DFT results

With r2SCAN+rVV10, we obtain for Eu-151 Moessbauer spectrometry of Eu2Sr2SbAsO [I4mm] a Eu IS vs. EuF3 of -8.9 mm/s, a Mössbauer quadrupole coupling of europium of -31.96 mm/s, a principal EFG component V_zz at the Eu site of -25.4 ×10²¹ V/m² and an EFG asymmetry parameter η at the Eu site of 0.16.

With r2SCAN, we obtain for NiPdFeCo [P2/m] (remark: doubtful: the cell isn't fully relaxed) a lowest zone-centre optic mode frequency (negative when imaginary) of 107.2 cm-1.

With r2SCAN, we obtain for ZnAg3Ca2 [Fmmm] a mean Bader effective charge Q_B of Ca of 1.40 e, a mean Bader effective charge Q_B of Ag of -0.82 e and a mean Bader effective charge Q_B of Zn of -0.34 e.

Calculations on germanium on the silicon site in Pd3Ca2Si [R-3m] (Ge doping level: 12.5%) with r2SCAN+SOC yield a density of electronic states g(E) within roughly 0.4 eV on either side of the Fermi level of 0.340 states/eV per atom.

With r2SCAN, we obtain for MgK2H3F [Immm] (pressure: 4.5 GPa) a distance from fluorine to the furthest atom in its first coordination sphere of 1.977 Å and a relative volume change of -11.26 %.

Calculations on GaF3 [R-3c] (on the r2SCAN structure) with QSGW yield a calculated min. direct gap of 12.54 eV. Experimentally, GaF3 (R-3c) has a band gap of 9.8 eV.

Calculations on AmCrO3 [Pnma] with r2SCAN+U yield a mean Bader effective charge Q_B of Cr of 1.86 e, a mean Bader effective charge Q_B of Am of 2.07 e and a mean Bader effective charge Q_B of O of -1.31 e.

Calculations on Co5HfB2 [Immm] with r2SCAN yield a bare Drude plasma energy of 3.49 eV, a minimum unscreened plasma energy over polarizations of 2.97 eV, a lowest bulk plasmon energy of 20.10 eV, a −Re(ε)/Im(ε) at a wavelength of 633 nm of 0.02, a solar absorptance α_s (opaque) of 38 % and a visible light transmittance of a 10 nm film of 19 %.

Calculations on Cu2TlSe2 [I4/mmm] with r2SCAN yield a cell volume per atom of 21.3 Å³/atom.

With r2SCAN, we obtain for Zn2SeO7Te [P2_1] a cell volume per atom of 13.6 Å³/atom.

With r2SCAN, we obtain for NdPtSn [P-62m] a L* value of 76, an a* coordinate in CIELAB color space of 4, a CIELAB yellow-blue coordinate b* of 4 and a chroma (C*_ab) of 6.

With r2SCAN+rVV10, we obtain for NpTlI6 [C2/m] a hull distance of 109 meV/atom, a cohesive energy of 2.79 eV atom⁻¹ and a theoretical density of 5.61 g/cm3.

Calculations on mobile electrons in CaGeB2O6 [R-3] with r2SCAN+SOC yield a Seebeck coefficient S at T = 600 K and doping concentration 1e+18 cm⁻³ of -660 uV/K, a Seebeck coefficient S at T = 600 K and doping concentration 1e+19 cm⁻³ of -462 uV/K, a Seebeck coefficient S at T = 600 K and doping concentration 1e+20 cm⁻³ of -268 uV/K and a Seebeck coefficient S at T = 600 K and doping concentration 1e+21 cm⁻³ of -91 uV/K.

With HSE06+SOC, we obtain for Ca3Ge2P4 [P2_1/c] an intrinsic S at T = 900 K (DOS scattering model) of 217 uV/K.

Calculations on Ta7V [Pmmm] (+1.6% biaxial strain in the (100) plane) with r2SCAN yield a distance from vanadium to the furthest atom in its first coordination sphere of 2.854 Å and a lattice strain perpendicular to the (100) planes of -1.823 %.

With r2SCAN, we obtain for MgPt2Zn5 [Immm] a density of states at the Fermi level with spin-orbit coupling of 0.29 per eV per atom and a binding energy per atom relative to free atoms (SOC included) of 2.80 eV atom⁻¹.

With r2SCAN, we obtain for Rh2TiHf3 [P4mm] a Hf 5d orbital occupancy per atom of 3.0, a band center ε_5d − E_F of occupied Hf states of -2.02 eV, a Ti 3d orbital occupancy per atom of 2.8, a band center ε_3d − E_F of occupied Ti states of -1.58 eV, a Rh 4d orbital occupancy per atom of 8.3 and a band center ε_4d − E_F of occupied Rh states of -3.24 eV.

Calculations on Al3Pd2Sr [P6/mmm] with HISS yield a calculated band gap E_g of 0.00 eV.

With r2SCAN+U, we obtain for manganese(II) molybdate [Cmcm] a cell volume per atom of 14.1 Å³/atom. In experiments on MnMoO4 (C2/m), the volume is 14.23 Å³/atom (diffraction).

With r2SCAN, we obtain for Y6MoO12 [R-3] (-1.5% uniaxial strain along [11-20]) (remark: without LO-TO splitting) a highest phonon wavenumber at q = 0 (without LO–TO splitting) of 763 cm-1.

Calculations on Bi2SbSe3 [P-3m1] with HSE06 yield a calculated band gap E_g of 0.00 eV.

Calculations on IrMgSb [Pnma] with r2SCAN yield an enthalpy of formation of -0.37 eV atom⁻¹.

Calculations on Hf7B10N2 [P-3m1] with r2SCAN yield a K_0 of 261 GPa.

With r2SCAN+U+rVV10, we obtain for cubic perovskite thallium manganese trichloride [Pm-3m] a hull distance of 16 meV/atom, a theoretical density of 4.89 g/cm3 and a formation energy with SOC of -1.425 eV atom⁻¹. In experiments on TlMnCl3 (phase not stated), the density is 4.76 g/cm³ (immersion in toluene).